Simulation summary

HSE06 run on PON [I212121] finished: calculated electronic band gap = 6.7 eV
r2SCAN run on Tl3ErTeO6 [R-3c] (remark: 4f moments left out) finished: magnetic moment = 0.0 μB/atom
r²SCAN+U+rVV10 run on MnSbF8 [P2_1] finished: atomic volume = 15 Å³ per atom
r2SCAN run on Al2SnO5 [C2/c] finished: K_0 = 230 GPa
r²SCAN with independent particles and HSE06's gap run on CaAlF5 [Pnma], gap: HSE06, wavelength: 589, thickness: 500 finished: ε_∞ (IPA) = 1.91
LDA run on In3AlPAs3 [R3m] finished: atomic volume = 26 Å³ per atom
PBEsol+DMFT at 600 K with a fixed double counting run on VSb [Cmcm], double counting: fixed, kelvin: 600 finished: minimum of the magnetic-ion character at the VBM and at the CBM (DMFT, 0 if gapless or if the gap is set by a wide band) = 0.0 %
r2SCAN run on IrO2 [P42/mnm] finished: ρ(300 K) = 9 μΩ-cm; vs expt.: resistivity 50 μΩ cm (300 K)
optB88-vdW run on TiWB3 [Cmcm] finished: density of states N(E) averaged over approximately E_F ± 0.2 eV = 0.377 states/eV per atom
r2SCAN run on Cu3VSe4 [Pmn2_1] finished: E_form = -0.5 eV atom⁻¹
r²SCAN+rVV10 run on RbTlCl3 [Fm-3m] finished: E_form = -1.5 eV atom⁻¹
optB86b-vdW run on AgMgInBr6 [P312] finished: ρ_calc = 4.74 g/cm3, energy above the convex hull of competing phases = 0 meV/atom
HSE06 run on K2TeI2Cl4 [Pnnm] finished: calculated minimum direct energy gap = 2.49 eV
PET-OMat-S+D3(BJ) (machine-learned potential) run on W2MoS5Se [Cm], atomically thin sheet, 1-layer finished: cleaving energy = 0.5 J/m2
PBEsol run on LaB6 [Pm-3m] finished: 300 K nanowire resistivity for a square cross section 8 nm on a side = 29.4 μΩ-cm
r2SCAN run on Nb4W5Sn [R-3m], ISPIN = 1 finished: E_form = 0.0 eV atom⁻¹
PBE run on alpha-WC finished: atomic volume = 11 Å³ per atom; vs expt.: volume 10.38 Å³/atom (300 K, diffraction)
PBEsol+U+V run on Ni4MnO5 [R-3m], element: Ni finished: mean linear-response U = 7.50 eV, linear-response inter-site V averaged over the ligands = 0.70 eV, d-orbital contribution to the valence band maximum from PBEsol+U+V = 34 %
PBE run on alpha-Cr finished: atomic volume = 12 Å³ per atom; vs expt.: volume 11.99 Å³/atom (diffraction)
Boltzmann equation in r²SCAN+rVV10 run on NdY2O3Br3 [P4/nmm], temperature: 300 finished: average lattice thermal conductivity at 300 K from the Boltzmann transport equation with r2SCAN = 4.84 W m⁻¹ K⁻¹, mean fractional phonon linewidth at T = 300 K from r²SCAN Boltzmann transport calculations = 1.7 %, r2SCAN BTE coherent share of κ_lat at 300 K = 4 %
HSE06 run on BaAg2Hg2O4 [P4/nbm] finished: calculated electronic band gap = 1.1 eV
PBE run on Cs5CuSe3 [Pmm2] finished: ρ_calc = 3.46 g/cm3, energy above the convex hull of competing phases = 51 meV/atom, cohesive energy per atom = 2.59 eV atom⁻¹
r2SCAN run on Pb4PtZr3O12 [R3c], Tl replacing Pb finished: Huang-Rhys factor of the defect = 32.3
PBEsol run on B1 SrS finished: atomic volume = 27 Å³ per atom; vs expt.: volume 27.27 Å³/atom (diffraction)